According to TPSS, CoPdZrSi2 (F222) has a density of states within about 0.4 eV of the Fermi level of 0.626 states/eV per atom. At the DFT (r2SCAN) level, MoPt2-type VPt2 shows a volume of 15 Å³/atom. As measured, it has a volume of 14.39 Å³/atom (diffraction).